Reported measurements

formula, source, unit-cell volume [Å³]
"ZnTi (B2 (CsCl type), Pm-3m, 2 atoms per cell)", experimental, 31.14
"InCuS2 (P-4m2, Z = 1, single crystal, single-crystal X-ray diffraction)", experimental, 85.02
"CaH2I2O7 (P21/c, Z = 4, diffraction)", experimental, 637
"SrPt5 (Cu5Ca type, P6/mmm, Z = 1, X-ray diffraction)", experimental, 110.1
"ScI3 (BiI3 type, R-3, hexagonal axes, Z = 6)", experimental, 897.6
"CrTe (B8_1, P63/mmc, 4 atoms per cell)", experimental, 86.69
"FeB2Mo2 (Si2U3 type, P4/mbm, Z = 2)", experimental, 105.2
"CaTi4Pd3O12 (Im-3, Z = 2, 300 K, diffraction)", experimental, 421.5
"NdCo2P2 (I4/mmm, Z = 2, 2 K, neutron powder diffraction)", experimental, 145.9
"K2ZrF6 (C2/c, Z = 4, 295 K, diffraction)", experimental, 521.7
"Cs2ZrCl6 (Fm-3m, Z = 4, diffraction)", experimental, 1127
"AgHg2AsO4 (Pbam, 32 atoms per cell, diffraction)", experimental, 524.1
"MoP (hexagonal, P-6m2, Z = 1)", experimental, 28.69
"YbVO3 (Pnma, 20 atoms per cell, diffraction)", experimental, 219.7
"Si (Fd-3m, 8 atoms per cell, diffraction)", experimental, 160.2
"YZn (Pm-3m, 2 atoms per cell, diffraction)", experimental, 45.12
"SrB2Ir2 (Fddd, Z = 8, diffraction)", experimental, 607.8
"CuH8C6N2Cl2 (C2/m, 76 atoms per cell, 93 K, diffraction)", experimental, 814.6
"YPO4 (xenotime, I41/amd, Z = 4)", experimental, 286.6
"C8H16Au2N8Zn (C2/m, 70 atoms per cell, 200 K, diffraction)", experimental, 768.4
"V (Im-3m, 2 atoms per cell, polycrystal, grazing-incidence X-ray diffraction)", experimental, 27.74
"HfCl (ZrCl type, R-3m, hexagonal axes, 12 atoms per cell)", experimental, 263.2
"Zr3Pt3Sb4 (I-43d, Z = 4, Guinier powder X-ray diffraction)", experimental, 819.8
"MgF2 (rutile, P42/mnm, 6 atoms per cell, single crystal, 298 K, single-crystal X-ray diffraction)", experimental, 65.24